Crystal; Space group; Case; measured; Method; Result
rhombohedral Ti4Hg2InC3; R3m; -; -; r2SCAN meta-GGA; formation energy per atom -0.69 eV atom⁻¹
rhombohedral PuH2Br; R-3m; -; -; r2SCAN+rVV10; me* 21.00 m_0
monoclinic Ag5Cr2F12; C2/m; -; -; r2SCAN+U; "mean on-site force constant Φii of Ag 83 N/m; mean on-site force constant Φii of Cr 440 N/m; mean on-site force constant Φii of F 108 N/m"
K2BaRhO4; I-4m2; -; -; r2SCAN shifted to the HSE06 gap; "n∞ 2.08; ε∞ 4.31; 589 nm refractive index 2.24; birefringence Δn at long wavelengths 0.416; birefringence Δn at 589 nm 0.553; E_onset (direct absorption, α = 1/μm) 2.59 eV"
monoclinic Li2USnTe4; P2/m; -; -; r2SCAN+rVV10; "energy above hull (E_hull) 47 meV atom⁻¹; E_coh per atom 3.70 eV atom⁻¹; mass density 6.25 g/cc; formation enthalpy with spin-orbit coupling -0.852 eV atom⁻¹"
SrF2; P-62m; -; SrF2 (Fm-3m): formation enthalpy = -1218 kJ/mol (powder, 298 K, precipitation calorimetry); r2SCAN meta-GGA; formation energy per atom -4.21 eV atom⁻¹
monoclinic C14H12N6O6Zn; P21/c; -; -; HSE06 hybrid DFT; computed E_gap 3.23 eV
orthorhombic CsAg2IBrCl; Amm2; 1 + 1 superlattice; -; SevenNet-l3i5 (machine-learned potential); "Hill shear modulus 3.73 GPa; VRH-averaged elastic modulus E 9.66 GPa; ω_max(Γ) of the simulation cell 200.5 cm^-1; Voigt-Reuss-Hill Poisson ratio ν_VRH 0.296; vL (polycrystal) 1.755 km s⁻¹; transverse acoustic velocity vT in polycrystalline form 0.945 km s⁻¹"